First-principles data

[r²SCAN+rVV10] Mg2TeSe (Cm), at a temperature of 300 K: lattice thermal conductivity = 9.4 W/(m K), isotopically pure lattice thermal conductivity = 9.8 W/(m K), lattice thermal conductivity in 100 nm grains = 4.8 W/(m K), lattice thermal diffusivity = 7.2 mm²/s, isochoric heat capacity = 1.31 MJ/(m³ K), heat capacity weighted anharmonic linewidth percent of frequency = 0.75
[r²SCAN+rVV10 shifted to the HSE06 gap] SrPS4 (P-1): onset of direct absorption at 1 per μm = 3.53 eV, calculated onset above band gap = 0.46 eV, direct absorption at 589 nm = 0.00 per μm
[r²SCAN] Ta2NbAu2 (I4/mmm): states at Fermi level with spin-orbit coupling = 0.66 per eV per atom
[HSE] FeIr4In3 (P4/mmm), (001) biaxial strain, ε = +1.2%: net magnetic moment = 0.57 μB/atom
[r²SCAN] LiEuGe2 (Pnma) (remark: metallic, and in good metals electrons carry most of the heat): bulk over shear modulus = 1.22, longitudinal sound speed = 4.09 km/s, transverse sound speed = 2.56 km/s, mean sound speed = 2.82 km/s, Debye temperature = 302 K, minimum lattice thermal conductivity = 0.66 W/(m K)
[r²SCAN] LiEu4B3N6 (Im-3m): volume = 14.0 Å³/atom; vs expt.: volume 14.62 Å³/atom (diffraction)
[r²SCAN] Sc4Pb2O (I4/mmm): net magnetic moment = 0.25 μB/atom
[HSE06+D3(BJ)] Te2O3F2 (P-1), uniaxially strained by +3.6% along [100]: calculated smallest direct gap = 4.803 eV, median energy of the optical transitions = 8.360 eV
[GGA-PBEsol] KAuCl4 (C2/c), on the lattice of RbAuCl4: hole mass (harmonic mean over directions) = 2.949 m_e
[PET-OMat-S (machine-learned potential)] HgGeSb2 (R-3m): volume = 26.1 Å³/atom
[r²SCAN with HSE06 band edges] yttrium aluminium monoclinic (YAM), V_O defect, Wyck. 4e, frac. coords 0.32 0.72 0.38, defect's lowest-energy growth limit (remark: further charges may be stable): formation energy with Fermi level in mid gap = -1.05 eV
[r²SCAN] Li3CaCrN3 (R-3): mean Bader basin volume (Li) = 3.0 Å³, mean Bader basin volume (Ca) = 12.4 Å³, mean Bader basin volume (Cr) = 10.0 Å³, mean Bader basin volume (N) = 18.3 Å³
[r²SCAN] Ba5Au4Zn (P4/mmm): electrons per atom (filled shells, Ba 5p) = 6.0, band centre from the Fermi level (filled shells, Ba 5p) = -14.29 eV, electrons per atom (filled shells, Au 5d) = 9.9, band centre from the Fermi level (filled shells, Au 5d) = -4.55 eV, electrons per atom (filled shells, Zn 3d) = 10, band centre from the Fermi level (filled shells, Zn 3d) = -7.23 eV
[r²SCAN+U] CsCrP2O7 (P21/c): vibrational free energy (50 K) = 90 meV/atom, vibrational free energy (100 K) = 88 meV/atom, vibrational free energy (200 K) = 79 meV/atom, vibrational free energy (298 K) = 64 meV/atom, vibrational free energy (600 K) = -14 meV/atom, vibrational free energy (1000 K) = -169 meV/atom
[MACE-MPA-0 (machine-learned potential)] Sc8FeCu2 (C2/m): lowest optical phonon at the zone centre (negative if imaginary) = 58.66 cm⁻¹
[r²SCAN] antiperovskite Co3CuN (remark: metallic, and in good metals electrons carry most of the heat): electronic thermal conductivity by Wiedemann Franz at 300 K (PBEsol) = 16 W/(m K), bulk over shear modulus = 2.14, longitudinal sound speed = 6.53 km/s, transverse sound speed = 3.50 km/s, mean sound speed = 3.91 km/s, Debye temperature = 535 K, minimum lattice thermal conductivity = 1.6 W/(m K)
[r²SCAN+rVV10] La3YSb2 (Immm): plasma frequency = 2.63 eV, rms Fermi velocity = 3.27 ×10⁵ m/s, resistivity times mean free path = 25.5 ×10⁻¹⁶ Ω m², lowest plasma frequency = 1.91 eV, highest plasma frequency = 3.11 eV, resistivity times mean free path along best axis = 18.7 ×10⁻¹⁶ Ω m²
[r²SCAN] Ca2TiPt4Ga3 (P-4m2) (remark: metallic, and in good metals electrons carry most of the heat): bulk over shear modulus = 3.17, longitudinal sound speed = 4.15 km/s, transverse sound speed = 1.96 km/s, mean sound speed = 2.20 km/s, Debye temperature = 247 K, minimum lattice thermal conductivity = 0.64 W/(m K)
[r²SCAN+rVV10] Tl5Br4Cl (Immm): hole mass (along b) = 0.41 m_e, hole mass (along a) = 0.44 m_e, hole mass (along c) = 0.48 m_e
[HSE] Fr2LiGdCl6 (Fm-3m): calculated band gap = 6.15 eV
[HSE] Ga2Si2O7 (P21/c): calculated band gap = 5.57 eV
[r²SCAN] La8Ga2Bi (C2/m): mean Bader basin volume (La) = 30.0 Å³, mean Bader basin volume (Ga) = 31.2 Å³, mean Bader basin volume (Bi) = 44.6 Å³
[r²SCAN+rVV10] NiB(111) on a CdAs2O6(10-11) substrate (remark: this method failed a lab check: work of separation): work of separation = 1.40 J/m²
[r²SCAN+U] FeZrF6 (P-1): shear modulus = 13.9 GPa, Young's modulus = 26.8 GPa, Poisson ratio = -0.03, density = 3.49 g/cm³, hydrostatic bulk modulus = 4.8 GPa, universal anisotropy index = 9.2